First-principles data

Tl2Na3Ag3Se4 (Cm) by DFT-PBE (remark: doubtful) -> hole mass (harmonic mean over directions) 0.967 m_e
MgTaN2 (I41/amd) by DFT-r2SCAN -> density 9.53 g/cm³, energy above competing phases 72 meV/atom, cohesive energy 6.10 eV/atom, states at Fermi level 0.20 per eV per atom
YbNi2P2 (I4/mmm) by DFT-PBEsol -> phonon-limited resistivity at 300 K along the best direction 6.92 μΩ cm, ratio of the highest to the lowest resistivity by direction 1.90, phonon-limited resistivity at 77 K by Ziman's formula 1.29 μΩ cm, rise of the phonon-limited resistivity with temperature at 300 K 0.38 % per K, Drude lifetime of the electrons at 300 K 27.1 fs, plasma energy in PBEsol 4.22 eV
HfVCSi (P4/mmm) by PET-OMat-S (machine-learned potential) -> bulk modulus 146 GPa
Mg₂ScSbO₆ (R3, #146) by DFT-r2SCAN -> net moment 0.0 μB per atom
KSnTaS5 (P1) by DFT-r2SCAN -> electronic permittivity 5.91
hcp Ag (P63/mmc), +0.5% biaxial strain in the (0001) plane by DFT-r2SCAN -> resistivity times mean free path, ρλ (in the basal plane) 8.362 10⁻¹⁶ Ω m², resistivity times mean free path, ρλ (along c) 8.788 10⁻¹⁶ Ω m², mean in-plane stress, positive in tension 0.840 GPa
Ba6SnN2Te (P-6m2) by r2SCAN+rVV10 -> volume 33 Å³ per atom
MgHgS₂ (P4̄m2, #115) by PBE+D3 -> hole mass (harmonic mean over directions) 0.390 m_e, shear modulus (Hill average) 14.40 GPa, Young's modulus (Hill average) 39.99 GPa, elastic constant C11 87.86 GPa, elastic constant C12 43.43 GPa
zinc-blende gallium(III) arsenide, at 2 GPa by GFN1-xTB (tight binding) -> volume 23 Å³ per atom [lab value: GaAs (F-43m) at ambient pressure: volume = 22.59 Å³/atom (diffraction)]
cobalt phosphosulfide (P2₁3, #198) by DFT-r2SCAN -> density 5.13 g/cm³, energy above competing phases 16 meV/atom, cohesive energy 4.28 eV/atom [lab value: CoPS (pyrite-type derivative, tetragonal): density = 5.08 g/cm³ (298 K, X-ray density)]
otavite (cadmium carbonate) (R3̄c, #167) by DFT-PBEsol -> elastic constant C44 34.94 GPa, Poisson's ratio (Hill average) 0.347, longitudinal speed of sound in a polycrystal 5.485 km/s, transverse speed of sound in a polycrystal 2.652 km/s, elastic Debye temperature 393.3 K